Simulation summary

PET-OMAD-S (machine-learned potential) predicts that TaNbSi in P3m1, No. 156 has a cell volume per atom of 17.3 Å³/atom.
r²SCAN gives Re₃OsN in P3̄m1, No. 164 a cell volume per atom of 12.6 Å³/atom.
r²SCAN gives LaYAl₂O₆ in P2₁/m, No. 11 a cell volume per atom of 10.6 Å³/atom.
PET-OMAD-S (machine-learned potential) predicts that Al2PSb in P-4m2 (-0.75% uniaxial strain along [001]) has a cell volume per atom of 24.4 Å³/atom.
r²SCAN predicts that Mn₂FeCoNi in Cmcm, No. 63 has a cell volume per atom of 12.4 Å³/atom.
Measurements on RuGa (Pm-3m) at ambient pressure find a volume of 13.64 Å³/atom (diffraction). GGA-PBEsol predicts that B2 RuGa (at a pressure of 4.5 GPa) has a cell volume per atom of 13.1 Å³/atom.
r²SCAN gives Y3NiZn3Si2 in P-62m a cell volume per atom of 18.5 Å³/atom.
r²SCAN predicts that Ca₂Mg₂WSb₂O₁₂ in C2/m, No. 12 has a cell volume per atom of 13.1 Å³/atom.
r²SCAN predicts that Th₂Ru₃Os₂B₄ in Fmmm, No. 69 has a cell volume per atom of 14.2 Å³/atom.
r2SCAN+rVV10 predicts that SrSn₄Te₅ in I4/m, No. 87 has a cell volume per atom of 33.0 Å³/atom.
GGA-PBEsol predicts that Na2FeZnAs2 in P-4m2 (remark: not the ground state) has a cell volume per atom of 18.8 Å³/atom.
In the lab, PbTiO3 (P4mm) shows a volume of 12.63 Å³/atom (diffraction). LAK gives tetragonal PbTiO3 in P4mm a cell volume per atom of 13.8 Å³/atom.